Simulation summary

[PBEsol+DMFT] TiBi2 (I4/mcm): electronic heat capacity coefficient γ = 4.215 mJ/(mol K²)
[PBEsol+DMFT] Co5Au (Cmmm): electronic heat capacity coefficient γ = 181.02 mJ/(mol K²)
[PBEsol+DMFT] orthorhombic chromium monoboride (CrB): electronic heat capacity coefficient γ = 4.124 mJ/(mol K²)
[PBEsol+DMFT] Ti3VRh4 (I4/mmm): electronic heat capacity coefficient γ = 43.328 mJ/(mol K²)
[PBEsol+DMFT] MgLuNi2P2 (P-3m1), same cell size and shape as MgLaNi2P2: electronic heat capacity coefficient γ = 11.934 mJ/(mol K²)
[PBEsol+DMFT] RuRh2Co (P4/mmm), (110) surface, 3.7 Å film: electronic heat capacity coefficient γ = 122.04 mJ/(mol K²)
[PBEsol+DMFT] Hf2CrMn3 (R-3m), uniaxial strain ε = +1.5% along [1-100]: electronic heat capacity coefficient γ = 57.396 mJ/(mol K²)
[PBEsol+DMFT] Y3CoZn2 (P4/mmm), at 3 GPa: electronic heat capacity coefficient γ = 17.988 mJ/(mol K²)
[PBEsol+DMFT] RuO2 (ruthenium dioxide) (P4_2/mnm), under +2.25% shear between [100] and [001]: electronic heat capacity coefficient γ = 14.070 mJ/(mol K²); vs experiment: RuO2 (P42/mnm): Sommerfeld coefficient 5.13 mJ/(mol K²) (from 1.1 to 10 K, from the heat capacity, on a single crystal)
[PBEsol+DMFT] NbMoPt6 (P4/mmm), under biaxial strain of -1.5% in the (001) plane: electronic heat capacity coefficient γ = 41.496 mJ/(mol K²)
[PBEsol+DMFT] Ru4Ni5 (I4/mmm), same cell size and shape as Fe4Ni5: electronic heat capacity coefficient γ = 38.727 mJ/(mol K²)
[PBEsol+DMFT] Ti6CSe2 (C2/m): electronic heat capacity coefficient γ = 17.883 mJ/(mol K²)
[PBEsol+DMFT] cubic titanium trialuminide (TiAl3): electronic heat capacity coefficient γ = 5.908 mJ/(mol K²)
[PBEsol+DMFT] ordered SrNiRuSi1.5Ge0.5 (C2), under biaxial strain of +1.5% in the (001) plane: electronic heat capacity coefficient γ = 5.280 mJ/(mol K²)
[PBEsol+DMFT] Cu3Au-type VPt3, under an applied pressure of 3 GPa: electronic heat capacity coefficient γ = 39.132 mJ/(mol K²)
[PBEsol+DMFT] Fe3Al2(1 0 0) surface (Fdd2), 8.6-Å-thick slab (remark: doubtful: the cells may differ in a second way, such as a distortion that only some of them made, so their differences needn't come from the stated change): electronic heat capacity coefficient γ = 68.35 mJ/(mol K²)